At the r2SCAN+rVV10 level, P-6m2 MoP(10-10) on top of Pna21 ZnSiN2(010) shows a shortest distance across of 1.75 Å and an interface dipole of 1.21 eV.
At the r2SCAN+rVV10 level, Sn3(BF4)F5 [P21/c] shows a nearest neighbours (B–F) of 1.38 Å and a nearest neighbours (Sn–F) of 2.07 Å.
According to DFT-PBEsol, Sn3Ge3Se5Te [P4mm] has a volume of 25.0 Å³ per atom.
At the MS2 level, K2Ce(PO4)2 [I41/amd] shows a volume of 16.0 Å³ per atom. In the lab, it shows a volume of 15.86 Å³/atom (diffraction).
According to r2SCAN+U, Al2Ti3O5 [C2/m] has a density of 4.30 g/cm³, an energy above competing phases of 272 meV/atom and a states at Fermi level of 0.32 per eV per atom.
According to r2SCAN with HSE06 band edges, O vacancy in BaAg2MgV2O8 [P-3] (site 6g at 0.09 0.33 0.68, in equilibrium with the phases into which the crystal would decompose) has a formation energy with Fermi level at valence band top (charge +2) of -1.15 eV, a formation energy with Fermi level at valence band top (charge +1) of 1.23 eV, a formation energy with Fermi level at valence band top (charge 0) of 3.66 eV and a formation energy with Fermi level at valence band top (charge -1) of 7.17 eV.
At the MVS level, In2Al3P4As [Imm2] shows a hole mass (harmonic mean over directions) of 0.437 m_e.
According to DFT-HSE06, Li2Ba2PtO6 [R-3m] has a computed band gap of 0.81 eV.
At the DFT-r2SCAN level, Ba12MgAu6 [Im-3] shows a volume of 43.3 Å³ per atom.
At the DFT-r2SCAN level, ZrPN3 [C2/c] (at 600 K) shows a lattice thermal conductivity within one 100 nm grain (a) of 2.8 W/(m K), a lattice thermal conductivity within one 100 nm grain (b) of 2.6 W/(m K) and a lattice thermal conductivity within one 100 nm grain (c) of 5.1 W/(m K).
At the DFT-r2SCAN level, CaPt2Ge3 [C2/m] shows a formation energy of -0.59 eV per atom.
At the DFT-r2SCAN level, LaYRuPd [F-43m] shows a volume of 21.9 Å³ per atom.
According to DFT-r2SCAN, Pr3AsS5Cl2 [Cc] (at 600 K) has a frequency below which heat is carried in 100 nm grains (50%) of 35 cm-1 and a frequency below which heat is carried in 100 nm grains (90%) of 121 cm-1.
According to DFT-r2SCAN, the (101) facet of TaFeGe [Pnma] (outermost layer TaGe, subsurface Ta) has an outer atoms move out from slab middle (Ta) of -0.44 Å and an outer atoms move out from slab middle (Ge) of 0.28 Å.
At the r2SCAN + SOC level, valence-band holes in Mg2ZnTeO6 [R3] shows a highest power factor over relaxation time (300 K) of 23 ×10¹⁰ W/(m K² s), a highest power factor over relaxation time (600 K) of 28 ×10¹⁰ W/(m K² s) and a highest power factor over relaxation time (900 K) of 27 ×10¹⁰ W/(m K² s).
According to r2SCAN+rVV10, the (001) facet of cesium tetrabromozincate [Pnma] has a surface energy of 0.16 J/m².
At the DFT-PBEsol level, the Cd_In defect in InAl4P2As3 [I-4m2] (1 in 5) (remark: doubtful) shows a net spin moment of the cell of 0.371 μB and a largest spin moment on one atom of 0.024 μB.
At the r2SCAN with HSE06 band edges level, P on C's site in B4C [Cm] (site 2a at 0.2 0 0.99, in the growth that favours it most) shows a formation energy with Fermi level at valence band top (charge +1) of 0.63 eV, a formation energy with Fermi level at valence band top (charge 0) of 3.88 eV, a formation energy with Fermi level at valence band top (charge -1) of 6.79 eV, a formation energy with Fermi level at valence band top (charge -2) of 11.04 eV and a formation energy with Fermi level at valence band top (charge -3) of 14.88 eV.
According to DFT-r2SCAN, BaCu2SnS4 [P3121] (at 300 K) has a lattice thermal conductivity within one 100 nm grain (a) of 1.2 W/(m K), a lattice thermal conductivity within one 100 nm grain (b) of 1.2 W/(m K) and a lattice thermal conductivity within one 100 nm grain (c) of 1.1 W/(m K).
At the r2SCAN+U+rVV10 level, monoclinic chromium trichloride shows a formation energy of -1.43 eV per atom. Measurements on CrCl3 (C2/m) find a formation enthalpy of -560 kJ/mol (monoclinic).
At the DFT-r2SCAN level, Hf3Ni12Ga [P4/mmm] shows a net spin moment (with spin-orbit coupling) of 0.40 μB per formula unit.
According to DFT-HSE06, the F_O-V_Ga complex in beta-gallia (remark: another spin is within 0.1 eV) has a net spin moment (charge +1) of 3 μB.
According to DD-r2SCANH with spin-orbit coupling, ordered Mg0.75Zn0.25O [Pm-3m] has an excess of the least direct gap over the band gap by DD-r2SCANH of 1.07 eV.
According to DFT-r2SCAN, Mg2Au2Sn [P4/mbm] has a computed band gap with spin-orbit coupling of 0.00 eV.
According to r2SCAN+DMFT at 600 K with a fixed double counting, Ni3Pd13Te2 [P4/mmm] has a magnetic ions' share of the states at the poorer edge of the gap by DMFT, taken as 0 if there is no gap or a wide band sets it of 0.00 %.
According to DFT-r2SCAN, Rb2KIF6 [P-1] has a distance to the next valence band of 0.00 eV.
At the SOGGA11 level, RbAuC2 [P4/mmm] (remark: doubtful: it relaxed to a cell whose proportions differ from the given one's by over 8%) shows a formation energy of 0.15 eV per atom.
At the DFT-r2SCAN level, the (10-11) facet of Sr2Ag12Al5 [R-3m] shows a work function of 3.63 eV.
At the DFT-HSE06 level, Ba8CaB6N12 [Pm-3m] shows a computed band gap of 3.26 eV.
At the r2SCAN+U level, MgMnSi2O6 [C2/c] shows a computed least direct gap slope with log volume of 0.85 eV, a log moment slope with log volume of 0.07 and a hydrostatic bulk modulus of 101 GPa.
At the r2SCAN on a learned potential's paths level, N migration by the vacancy mechanism in ZrTaN [P4/nmm] (path: the easiest) shows a migration barrier of 2.32 eV.
According to DFT-HSE06, ScV2O6 [Cm] has a computed least direct gap of 2.15 eV, a density of 3.29 g/cm³ and an energy above competing phases of 27 meV/atom.